DFT results

At the the RPA on the volume (on PBEsol's orbitals) level, Tl2PdCl4F2 [I4/mmm] shows a volume by the RPA of 23.95 Å³ per atom.

At the r2SCAN+rVV10 level, TlGaSn2Se6 [P1] shows an energy of formation of -0.51 eV/atom.

According to LDA, tetragonal MoW [P4/nmm] has a density of states within about 0.2 eV of the Fermi level of 0.538 states/eV per atom.

According to PBEsol0, tetragonal ZnCd₃S₄ [P4̄m2] has a computed smallest direct gap of 2.737 eV.

According to r²SCAN, Au substituting for Mn in ilmenite-type MnGeO3 [R-3] (1 in 8) has a net spin moment of the cell of 4.002 μB and a largest spin moment on one atom of 4.515 μB.

At the PBE+D3(BJ) level, an isolated sheet of tetragonal Al₂SbAs [P4mm] (4 layers) shows a cleavage energy of 0.45 J/m2.

At the r²SCAN level, cubic AuCs₂SbCl₆ [Fm3̄m] (on the lattice of Cs2AgSbCl6) shows a mean distance to the nearest neighbour of 2.883 Å and a mean distance from the Au site to its 6 nearest neighbours of 2.694 Å.

According to GGA-PBEsol, AlB2-type TaB2 [P6/mmm] (-2% biaxial strain in the (11-20) plane) has a volume of 8.8 Å³/atom. In the lab, unstrained TaB2 (P6/mmm) shows a volume of 8.81 Å³/atom (diffraction).

According to GGA-PBE, orthorhombic MoTiLi₂O₆ [Pmm2] has an energy of formation of -2.32 eV/atom.

According to GGA-PBEsol, gallium-I (+1% uniaxial strain along [100], other dimensions held) (remark: doubtful: the k-mesh, or the interpolation on it, may be too coarse) has a phonon-limited resistivity at 300 K of 13.5 μΩ cm. As measured, unstrained Ga (Cmce) has a resistivity of 15.2 μΩ cm (298 K).

According to r2SCAN+rVV10, monoclinic SrBaI₄ [Pm] has a density of 5.17 g/cm³, an energy above competing phases of 8 meV/atom and a cohesive energy of 3.68 eV/atom.

According to r²SCAN, BaSr3H4I4 [P4mm] has a change of the mean refractive index with pressure of 112.98 10⁻³ per GPa, a largest stress-optic coefficient of 98.48 per TPa, a largest acousto-optic figure of merit for longitudinal sound of 467.11 10⁻¹⁵ s³/kg and a largest Brillouin figure n⁷p²/ρv of 780.2 10⁻⁹ m² s/kg.

According to GGA-PBEsol, Al2PSb [P3m1] has a lattice constant a of 4.095 Å, a lattice constant c of 6.773 Å, a density of 3.490 g/cm³, a mean distance to the nearest neighbour of 2.452 Å, a shortest distance from Al to its first shell of neighbours of 2.379 Å and a longest distance from Al to its first shell of neighbours of 2.664 Å.

At the GGA-PBEsol level, hexagonal BiCdPt₂ [P6̄m2] shows a product of λ and the phonons' mean square energy of 38 meV² and a logarithmic mean energy of the phonons that couple of 8.3 meV.

According to HSE, tetragonal sodium metaborate (NaBO₂) [I4̄2d] has a computed least direct gap of 8.36 eV, a density of 3.24 g/cm³ and an energy above competing phases of 81 meV/atom. Measurements on NaBO2 (R-3c) find a density of 2.5 g/cm³.

According to PET-OMat-S (machine-learned potential), GaAl3As4 [I-42m] has a volume of 23.6 Å³/atom.

At the r²SCAN level, tetragonal AlNb₂Hf [P4₂/mmc] shows a net moment of 0.00 μB/atom.

According to r2SCAN+rVV10, trigonal LaNa₃Br₆ [P3̄1c] has an energy of formation of -1.94 eV/atom.

At the GGA-PBEsol level, hexagonal Cu₂La [P6/mmm] shows a volume of 19.8 Å³/atom. As measured, Cu2La (P6/mmm) has a volume of 20.76 Å³/atom (diffraction).

At the GGA-PBEsol level, trigonal WSiC₂ [P3m1] shows a lowest optical phonon at the zone centre (negative if imaginary) of 147.3 cm⁻¹.

At the r2SCAN+rVV10 level, orthorhombic YTeSe [Cmcm] shows a volume of 27.8 Å³/atom.

At the GGA-PBEsol level, tetragonal Pd₂Hf [I4/mmm] shows a volume of 16.4 Å³/atom.

At the GGA-PBEsol level, chalcopyrite CuGaSe2 [I-42d] shows an elastic constant C44 of 42.09 GPa, a Poisson's ratio (Hill average) of 0.310, a longitudinal speed of sound in a polycrystal of 4.458 km/s, a transverse speed of sound in a polycrystal of 2.339 km/s and an elastic Debye temperature of 280.0 K. In the lab, it shows a Debye temperature of 275 K (chalcopyrite).

At the GGA-PBE level, hexagonal Nb₂SiAs [P6₃/mmc] shows a density of states within about 0.2 eV of the Fermi level of 0.417 states/eV per atom.